formula	symmetry	case	method	result	experiment
alpha-quartz GeO2	P3221	-	GGA-PBEsol	atomic volume 14 Å³ per atom	volume 13.53 Å³/atom (diffraction)
Al1 Mo2 O8 Rb1	P-3m1, no. 164	-	r²SCAN	hole self-trapping energy 0.37 eV; depth of the in-gap state of the self-trapped hole 1.22 eV	-
rock-salt ZnO	Fm-3m, no. 225	-	revTPSS	atomic volume 10 Å³ per atom	ZnO (P63mc): volume 11.90 Å³/atom (298 K, diffraction)
Fe1 La2 Mg1 O6	C2/m, no. 12	-	r²SCAN+U	formation energy -3.0 eV atom⁻¹	-
calcite CaCO3	-	-0.8% biaxial strain in the (0001) plane	PW91	energy relative to the unstrained structure 0.670 meV/atom; average in-plane normal stress (+ tensile, − compressive) -1.077 GPa	-
Ca3 Mn2 O5	C2/m, no. 12	-	r²SCAN+U	atomic volume 13 Å³ per atom	-
Ir1 Li2 Rh1	Pnma, no. 62	-	r²SCAN+rVV10	formation energy -0.2 eV atom⁻¹	-
As1 Au2 S2	C2/m, no. 12	-	HSE06	calculated direct gap E_g^dir 2.24 eV	-
LiMgN2	P63/mmc	-	r²SCAN	density 2.79 g/cm^3; decomposition energy (negative if stable) 165 meV/atom; atomization energy per atom 3.64 eV atom⁻¹; density of states at the Fermi level 0.37 per eV per atom	-
Li4MnO3	Imm2	-	r²SCAN	density 2.71 g/cm^3; decomposition energy (negative if stable) 142 meV/atom; atomization energy per atom 4.09 eV atom⁻¹	-
wurtzite ZnS	-	-	GGA-PBEsol	bulk modulus B_0 79 GPa	bulk modulus 76 GPa (single crystal)
Cd1 Cl2	R-3m, no. 166	sheet, 4 layers	PBE+D3(BJ)	cleaving energy 0.2 J/m2	-
double perovskite Ba2LuOsO6	-	-	r²SCAN	energy release (−ΔE) on reactive uptake of CO2 1.35 eV per molecule; CO2 uptake by weight in the first reaction step 9.0 %	-
Al2 Sn1	Fm-3m, no. 225	-	GGA-PBE	lowest optical phonon frequency at Γ (imaginary shown as negative) 164.7 cm^-1	-
N2 Nb1 Ti1	P-6m2, no. 187	-	PET-OMAD-S (machine-learned potential)	elastic stiffness coefficient c44 136.9 GPa; Poisson's ratio (Voigt–Reuss–Hill average) 0.243; longitudinal sound velocity v_l (polycrystalline) 8.511 km s⁻¹; transverse wave speed c_T in a polycrystalline solid 4.960 km s⁻¹; elastic-constant Debye temperature T_D 758.2 K	-
Ba1 Hg1 O2	R-3m, no. 166	-1.5% biaxial strain in the (0001) plane	GGA-PBEsol	elastic stiffness coefficient c33 154.3 GPa; elastic stiffness coefficient c44 4.42 GPa; energy relative to the unstrained structure 2.402 meV/atom; average in-plane normal stress (+ tensile, − compressive) -1.018 GPa; Poisson's ratio (Voigt–Reuss–Hill average) 0.406	-